r2SCAN predicts that filled skutterudite Fe4P12Yb has a net spin moment of 0.10 Bohr magnetons per atom. r2SCAN+U gives AlCoGaO4 (#76) a net spin moment of 0.00 Bohr magnetons per atom. r2SCAN+rVV10 predicts that Cl6GeTl2 (#225) has a net spin moment of 0.00 Bohr magnetons per atom. rev-vdW-DF2 gives Hg3S2O7 (C2/c) a net spin moment of 0.00 Bohr magnetons per atom. r2SCAN predicts that Mn2P5O16 (P2/c) (remark: the magnetic order is undecided) has a net spin moment of 0.00 Bohr magnetons per atom. r2SCAN+rVV10 gives In2GeSe (I-42d) a net spin moment of 0.00 Bohr magnetons per atom. r2SCAN predicts that CoGa3O6 (P21/m) has a net spin moment of 0.00 Bohr magnetons per atom. r2SCAN+rVV10 predicts that CrFe3As3 (Cm) has a net spin moment of 1.58 Bohr magnetons per atom. HLE17 gives Au7Co (#225) (in the unit cell of Ir7Co) a net spin moment of 0.19 Bohr magnetons per atom. r2SCAN gives Sr3Rh4Cu2 (C2/m) a net spin moment of 0.00 Bohr magnetons per atom. r2SCAN gives Ag6SbF12 (R-3) a net spin moment of 0.05 Bohr magnetons per atom. r2SCAN predicts that GaGdRh (#189) (in the unit cell of LaRhGa) has a net spin moment of 2.43 Bohr magnetons per atom. TM gives FeIr2Mo (#47) (remark: not the ground state) a net spin moment of 0.62 Bohr magnetons per atom. PBEsol predicts that RuCo3Pt2Ni2 (P-4m2) (at 4 GPa) has a net spin moment of 0.74 Bohr magnetons per atom. r2SCAN+rVV10 predicts that CoFe2Ge (#123) (biaxial ε∥ = +1%, (100) plane) has a net spin moment of 1.80 Bohr magnetons per atom. Experimentally, unstrained CoFe2Ge (F-43m) has a saturation moment per atom of 1.35 μB (polycrystal, 5 K, SQUID magnetometry at 5 T). optB86b-vdW gives AlPdSr2 (#160) a net spin moment of 0.00 Bohr magnetons per atom. r2SCAN gives SiO2 (P-62c) a net spin moment of 0.00 Bohr magnetons per atom. r2SCAN+U predicts that Ac3Co2NaO9 (#150) has a net spin moment of 0.00 Bohr magnetons per atom. r2SCAN gives AuInPd14 (#38) a net spin moment of 0.22 Bohr magnetons per atom. r2SCAN predicts that CrRh3Zn2 (#123) has a net spin moment of 0.41 Bohr magnetons per atom. r2SCAN+rVV10 gives C16H32CuN14O6 (#2) a net spin moment of 0.01 Bohr magnetons per atom. r2SCAN+rVV10 gives rubidium cadmium tribromide (#62) a net spin moment of 0.00 Bohr magnetons per atom. r2SCAN+rVV10 gives MnTiSe3 (P21/m) a net spin moment of 0.00 Bohr magnetons per atom. r2SCANh gives O6SnTi2 (#136) a net spin moment of 0.00 Bohr magnetons per atom. r2SCAN gives Sr2CoN2 (I4/mmm) a net spin moment of 0.00 Bohr magnetons per atom. WC gives MnPd2Pt (#123) a net spin moment of 1.03 Bohr magnetons per atom. r2SCAN gives Be2Hf7O16 (#225) a net spin moment of 0.00 Bohr magnetons per atom. r2SCAN predicts that Ag6F12Ir (#148) has a net spin moment of 0.16 Bohr magnetons per atom. r2SCAN+rVV10 predicts that MnTe4Zr (#10) has a net spin moment of 0.54 Bohr magnetons per atom. r2SCAN gives RhPd15Cu4 (P4/mmm) a net spin moment of 0.21 Bohr magnetons per atom. r2SCAN+rVV10 predicts that Rb3UPu2Te6 (C2/m) has a net spin moment of 1.08 Bohr magnetons per atom. r2SCAN+rVV10 gives F5Pd (#15) a net spin moment of 0.17 Bohr magnetons per atom.